Computed values

Q: What does r²SCAN+rVV10 with HSE06 band edges give for TaAs2(20-1) (C2/m)/Ba2HfS4(001) (I4/mmm) (remark: this method failed a lab check: a barrier's change between two metals on one substrate)?
A: The Schottky barrier to the conduction band is 0.167 eV and the Schottky barrier to the valence band is 1.46 eV.

Q: What does r²SCAN+rVV10 give for intermetallic BaIrAuBi2 (P21/m)?
A: The σ_abs/V for a small spherical nanoparticle in water at λ = 400–700 nm is 20 μm²/μm³ and the σ_abs/V for a small spherical nanoparticle in water at λ = 700–1350 nm is 7.4 μm²/μm³.

Q: What does r2SCAN give for intermetallic PdAgZn4 (Cmmm)?
A: The Re εr at 633 nm wavelength is -16 and the ε″(633 nm) is 12.

Task: estimate the HSE06 result for the (10-10) facet of scandium silver aluminum germanide (Sc3AgAl3Ge2) (P-62m) (slab thickness = 17.5 Å).
Answer: electron work function 3.22 eV

Task: estimate the r2SCAN result for the (110) surface of InGaSb2 (I-42d).
Answer: surface ionization energy 4.73 eV

Task: estimate the r²SCAN+rVV10 result for CuGeAsS (R3m).
Answer: elastic shear modulus 40 GPa and Young modulus 103 GPa

Q: What does r2SCAN give for intermetallic MgPt2In4 (R-3m)?
A: The bulk modulus K is 71 GPa.

In the lab, U3Si (Pm-3m) shows a volume of 20.52 Å³/atom (diffraction).
Q: What does r2SCAN give for uranium silicide (U3Si) (P42/mmc) (spin-restricted)?
A: The V/N is 19.9 Å3/atom.

Q: What does r²SCAN with HSE06 band edges give for the F_{Se} defect in InCuSeS (Cc) (growth conditions giving the lowest defect formation energy)?
A: The formation energy at the VBM for charge state +1 is 0.45 eV, the formation energy at the VBM for charge state 0 is 1.44 eV and the formation energy at the VBM for charge state -1 is 2.54 eV.

Task: estimate the r²SCAN with HSE06 band edges result for O vacancy in BaPd(SO4)2 (C2/m) (site 8j at 0.0 0.26 0.31) (remark: further charges may be stable).
Answer: emission linewidth at room temperature for hole capture by the -1 charge state 0.65 eV

Q: What does r2SCAN give for intermetallic BaPtGa3 (Cmcm)?
A: The interband contribution to ε2 at 3 eV is 10 and the interband contribution to ε2 at 5 eV is 6.4.

Task: estimate the r²SCAN+rVV10 result for WSe6AtCl6 (P-1).
Answer: Bader volume averaged over W sites 11.6 Å^3, Bader volume averaged over Se sites 27.1 Å^3, Bader volume averaged over At sites 43.5 Å^3 and Bader volume averaged over Cl sites 28.6 Å^3

Task: estimate the r2SCAN result for manganese iron silicide (Mn2FeSi) (F-43m).
Answer: saturation magnetization 0.52 T and spin polarization at EF 100 %

Q: What does PBEsol give for Al5As2Sb3 (R-3m) (-2% biaxial strain parallel to (11-20))?
A: The wavenumber of the lowest-lying optical phonon at the Brillouin zone centre (negative if imaginary) is 48.72 cm^-1.

Q: What does r²SCAN shifted to the HSE06 gap give for calcium bismuth oxide (CaBi2O4) (R3m)?
A: The index of refraction at 589 nm for light polarized perpendicular to the c-axis is 2.45 and the refractive index at 589 nm for light polarized along c is 2.46.

Task: estimate the r2SCAN result for ScHf3C2S2 (P3m1).
Answer: cell length a 3.391 Å, unit cell dimension c 12.02 Å, mass per unit volume 9.275 g/cm3, average nearest-neighbor distance 2.383 Å and smallest interatomic separation 2.273 Å

Task: estimate the r2SCAN result for MoErO4F (P21/c).
Answer: vib. free energy (50 K) 67 meV/atom, vib. free energy (100 K) 65 meV/atom, vib. free energy (200 K) 54 meV/atom, vib. free energy (298 K) 36 meV/atom, vib. free energy (600 K) -57 meV/atom and vib. free energy (1000 K) -235 meV/atom

Task: estimate the SevenNet-0 (machine-learned potential) result for Y3PBi2 (P-3m1).
Answer: E_f -1.16 eV per atom

Task: estimate the BEEF-vdW result for lutetium cobalt nickel silicide (Lu2Co3NiSi4) (Ibam) (Ibam-type order, 50% pairs of dissimilar atoms).
Answer: calculated VBM–CBM gap 0.00 eV

Q: What does r2SCAN give for intermetallic La3Al2Sn2 (Immm)?
A: The La 5d PDOS at EF (states/eV/La atom) is 0.63, the La 4f PDOS at EF (states/eV/La atom) is 0.049, the Al 3p PDOS at EF (states/eV/Al atom) is 0.23, the Sn 5s PDOS at EF (states/eV/Sn atom) is 0.008 and the Sn 5p PDOS at EF (states/eV/Sn atom) is 0.095.

Task: estimate the r²SCAN with HSE06 band edges result for the Ti_{In} defect in zinc indium gallium oxide (ZnInGaO4) (R3m) (remark: further charges may be stable).
Answer: charge-state transition level (+1/0) referenced to the VBM 2.80 eV and charge-state transition level (+1/0) under the CBM 0.21 eV

Task: estimate the rev-vdW-DF2 result for SnHgSeTe (P63mc).
Answer: calculated direct gap Eg,dir 0.467 eV

Q: What does r²SCAN+rVV10 give for SnRbPS4 (P21/m)?
A: The electron effective mass is 0.67 mₑ.

Q: What does r²SCAN+rVV10 shifted to the HSE06 gap give for potassium cerium thorium selenide (K3Ce3ThSe8) (R-3m)?
A: The static refractive index n(0) is 2.07, the electronic contribution to the dielectric constant is 4.28, the 589 nm refractive index is 2.14, the static electronic birefringence is 0.138, the Δn at 589 nm is 0.161 and the Abbe number Vd is 22.

Q: What does r²SCAN + spin-orbit coupling give for CuLaOTe (P4/nmm)?
A: The intrinsic Saa(600 K) is -188 μV/K, the intrinsic Saa(900 K) is -96 μV/K and the thermoelectric power of the undoped crystal parallel to the c axis at 900 K is -472 μV/K.

Task: estimate the r²SCAN+D3(BJ) result for Ag6AsPS6 (R3) (under an applied pressure of 1 GPa).
Answer: hole effective mass (harmonic mean over directions) 0.485 mₑ

Task: estimate the r2SCAN result for zinc gold oxide (Zn2Au2O3) (P2/c).
Answer: mass per unit volume 10.13 g/cm3, formation energy with respect to competing phases 39 meV/atom, energy of cohesion 3.56 eV per atom and density of states at the Fermi energy 0.08 per eV per atom

Q: What does rMS-RPBEl give for hexagonal Co3N?
A: The magnetic moment per atom is 0.81 μB/atom.

Q: What does r²SCAN+rVV10 give for Ba2RhZnN (P21/m)?
A: The Bader volume averaged over Ba sites is 28.6 Å^3, the Bader volume averaged over Rh sites is 26.2 Å^3, the Bader volume averaged over Zn sites is 28.3 Å^3 and the Bader volume averaged over N sites is 17.2 Å^3.

Q: What does r²SCAN+rVV10 with HSE06 band edges give for Fm-3m Pt(110) on C2/m ZnV2O6(001) (remark: this method failed a lab check: a barrier's change between two metals on one substrate)?
A: The Schottky barrier to the conduction band is 1.03 eV and the Schottky barrier to the valence band is 2.56 eV.

Task: estimate the GW (G0W0@r²SCAN) result for Zn2Si2SbAs3 (C2).
Answer: calculated minimum direct band gap 1.50 eV, Z(VBM) 0.78, quasiparticle renormalization factor Z at the CBM 0.79, calculated electronic band gap Eg with SOC included 1.41 eV and calculated smallest same-k valence-to-conduction gap with SOC 1.41 eV

Task: estimate the r²SCAN + spin-orbit coupling result for n-type carriers in SrH2Se2O6 (P-1) (remark: The electrons are so heavy that they may hop rather than move in bands, which the calculation assumes).
Answer: Seebeck coefficient (1e+18 cm⁻³ doping, 900 K) -832 μV/K, Seebeck coefficient (1e+19 cm⁻³ doping, 900 K) -634 μV/K, Seebeck coefficient (1e+20 cm⁻³ doping, 900 K) -435 μV/K and Seebeck coefficient (1e+21 cm⁻³ doping, 900 K) -237 μV/K